Computed values

cubic Ca2Ge by HSE06@PBE => calculated band gap 1.1 eV
FeCsF3 [C2/m] by r²SCAN+rVV10 => largest atomic moment 3.44 μB, magnetisation 0.29 T, lead of parallel spins over the best other order -22 meV per magnetic atom; vs measured: FeCsF3 (6H, P63/mmc): saturation moment per atom = 0.262 μB
Na3B3H10 [Pm] by r2SCAN meta-GGA => volume 10 Å³/atom
SnC2O4 [C2/c] by r²SCAN+rVV10 => net moment 0.0 μB/atom
Mg2CrRuO6 [R3] by r²SCAN+U => net moment 0.0 μB/atom
YKSiS4 [P2_1] by an estimate of the light of Eu²⁺ (r²SCAN+U ΔSCF and a learned potential's force constants for a structure that it relaxed and DFT didn't) => estimated Stokes shift of Eu²⁺ 0.23 eV, estimated width of Eu²⁺'s emission band at 300 K 187 meV
KRbTe [F-43m] by DFT (PBE) => volume 50 Å³/atom
GeSSe [P3m1], 2D form, 3-layer stack by PBE+D3(BJ) => cleavage energy 0.4 J/m2
CrOF [I4_1md] by r²SCAN+rVV10 => calculated band gap 2.6 eV
TiWNi2Ir4 [Amm2] by r2SCAN meta-GGA => largest atomic moment 0.41 μB, magnetisation 0.13 T, size of the spin polarisation at Fermi level 4 %, lead of parallel spins over the best other order 11 meV per magnetic atom
Be3RbH7 [P1] by r²SCAN+rVV10 => energy of formation -0.2 eV/atom
MgNa4Si2Se6 [C2] by r2SCAN meta-GGA => volume 24 Å³/atom
ScAlO3 [R3c], +3% biaxial strain in the (0001) plane by DFT (PBEsol) => volume 10 Å³/atom; vs measured: unstrained ScAlO3 (Pnma): volume = 9.30 Å³/atom (283 K, diffraction)
beta-GaSe [P6_3/mmc], 2D form, 3-layer stack by r²SCAN+D3(BJ) => cleavage energy 0.3 J/m2
AuCuIn [F-43m], on the lattice of AuAgIn by DFT (PBE) => density of states within about 0.2 eV of the Fermi level 0.428 states/eV per atom, mean Fermi velocity 10.18 10⁵ m/s
rhombohedral Bi [R-3m], pressurized to 2 GPa by r2SCAN meta-GGA => volume 34 Å³/atom; vs measured: Bi (R-3m) at ambient pressure: volume = 34.99 Å³/atom (4 K, diffraction)
Re4HfYb [P-3m1] by r2SCAN meta-GGA => density 17.29 g/cm³, energy above competing phases -2 meV/atom, cohesive energy 6.71 eV/atom, states at Fermi level 0.82 per eV per atom
TiSrCl6 [P1] by r²SCAN+rVV10 with independent particles and HSE06's gap, where absorption reaches 1 per μm (remark: by direct transitions alone, 0.06 eV above the indirect gap) => photon energy at which absorption reaches 1 per μm 3.45 eV
CaCs2Te2(0001) surface [P-3m1] by r²SCAN+rVV10 => surface ionization energy 1.7 eV
ZrSiH [Cmcm] by DFT (PBE) => density 5.37 g/cm³, energy above competing phases 106 meV/atom, cohesive energy 4.87 eV/atom, states at Fermi level 0.39 per eV per atom
Sn11PbN16 [P-4m2] by HSE06 hybrid DFT => volume 13 Å³/atom
MgO, +2% (110) biaxial strain by PBE0@PBE => calculated band gap 6.8 eV; vs measured: unstrained MgO (magnesia, Fm-3m): band gap = 7.8 eV
CuAlO2, doped with 10^15.8 cm⁻³ Mg, grown at 1100 °C with anion share 1 and copper share 0.5 and 10^−2 bar of hydrogen, annealed at 775 °C by VASP (PBEsol) (remark: hydrogen from H2 or its compound with the anion, whichever gives it the lower chemical potential) => log10 of the compensating charge per cm³ 16.72
NiAs-type ScTe [P63/mmc], -1.2% uniaxial strain along [0001] by MACE-MPA-0 (machine-learned potential) => lowest optical phonon at the zone centre (negative if imaginary) 112.6 cm⁻¹
MgCu2O4 [C2/c], element: Li by r2SCAN meta-GGA => mean binding energy of Li in the voids 3.47 eV per atom, mean voltage on filling with Li 3.47 V, swelling on filling with Li -2.2 %, Li atoms taken up per formula unit 1, energy above rivals once filled with Li 30 meV per atom
AlCrGe [Fdd2] by r2SCAN meta-GGA => energy of formation 0.0 eV/atom
AlCo2Si [Fm-3m] by r²SCAN, Reuss's bound at 300 K => Reuss bulk modulus at 300 K by r2SCAN 210.9 GPa
BAlP2 [P-4m2] by optB88-vdW => volume 16 Å³/atom
GeO2 [I-42d] by r2SCAN meta-GGA => electronic permittivity by r2SCAN 2.67; vs measured: GeO2 (P42/mnm): electronic permittivity = 4.4 (along c)
Pt3Nb5 [C2] by r2SCAN meta-GGA => root-mean-square Fermi velocity 1.55 10⁵ m/s
Zn3Li6P4S16 [P1] by r2SCAN meta-GGA => density 2.40 g/cm³, energy above competing phases 14 meV/atom, cohesive energy 3.44 eV/atom
Mg2Th [P6_3/mmc] by r2SCAN meta-GGA => share of sunlight that a flat surface absorbs 27 %, plasmonic quality −ε1/ε2 at 250 nm 0.61, reflectance at 250 nm 48 %, contrast of the reflectance between polarisations at 250 nm 6 points